Computed values

Q: What does HSE06 hybrid DFT give for a (101) thin film of Ta3WMn2 intermetallic (around 12 Å thick, {310} surface in the parent cubic setting, substitutional Co on the outermost Mn sites) (remark: doubtful: a missing or small moment may come from starting with too little spin, or none)?
A: The density of states within about 0.2 eV of the Fermi energy is 0.529 states/eV per atom.

Task: estimate the r2SCAN+rVV10 result for C8H4IMnO3 (space group P212121).
Answer: energy above hull (E_hull) 371 meV per atom, cohesive energy Ec 5.24 eV atom⁻¹, density 2.44 g/cm3 and formation energy per atom including spin-orbit coupling -0.272 eV atom⁻¹

Task: estimate the r2SCAN meta-GGA result for Sr3NiGa3 (space group C2/m).
Answer: avg. Bader vol. (Sr) 22.1 Å³, avg. Bader vol. (Ni) 22.0 Å³ and avg. Bader vol. (Ga) 33.0 Å³

Task: estimate the r2SCAN+D4 result for monoclinic NbS2Cl2 (space group No. 12).
Answer: cell volume per atom 22.0 Å^3/atom
In the lab, NbS2Cl2 (C2/m) shows a volume of 21.75 Å³/atom (diffraction).

Task: estimate the r2SCAN with HSE06 band edges result for the S vacancy in tetragonal Tb2Ti2O5S2 (space group No. 139) (at the allowed chemical potentials that minimize its formation energy) (remark: further charges may be stable).
Answer: formation energy ΔEf with the Fermi level at the center of the bandgap -0.08 eV

Task: estimate the r2SCAN+rVV10 result for the (3 2 1) surface of tetragonal CdSb2 (cadmium antimonide) (space group No. 98) (remark: may be polar).
Answer: surface energy per unit area 0.56 J m-2

Q: What does r2SCAN+U give for triclinic Zn3Fe4Mo6O24 (zinc iron molybdenum oxide) (space group No. 2)?
A: The formation enthalpy is -1.79 eV atom⁻¹.

Q: What does Boltzmann equation in r2SCAN give for tetragonal Cu3NiPd2O6 (copper nickel palladium oxide) (space group No. 98) (temperature: 300) (remark: without scattering by spins)?
A: The isotropic average of the lattice thermal conductivity at 300 K at the r2SCAN level is 44.2 W/(m·K), the lowest directional κL at 300 K (r2SCAN, phonon BTE) is 37.35 W/(m·K) and the lattice thermal conductivity anisotropy ratio κ_max/κ_min at 300 K (BTE, r2SCAN) is 1.28.

Task: estimate the r2SCAN with HSE06 band edges result for vanadium at the La position in hexagonal LaHPo (space group No. 187).
Answer: N_unpaired (q = +1) 3 and N_unpaired (q = -1) 3

Task: estimate the r2SCAN meta-GGA result for orthorhombic Cu3Au8In2 intermetallic (space group No. 65).
Answer: electric field gradient Vzz at In -11.9 ×10²¹ V/m², asymmetry parameter η of the In EFG tensor 0.05, abs(CQ) for In 222 MHz and highest-frequency In NQR line 37.0 MHz

Q: What does r2SCAN+rVV10 give for trigonal Rb3Ca2MgCl9 (rubidium calcium magnesium chloride) (space group No. 164)?
A: The electron effective mass in the ab plane is 0.42 m_0 and the effective electron mass in the c direction is 0.41 m_0.

Task: estimate the r2SCAN meta-GGA result for amorphous Zr68Nb22B10 (remark: a learned potential made the glass).
Answer: density 6.78 g/cm3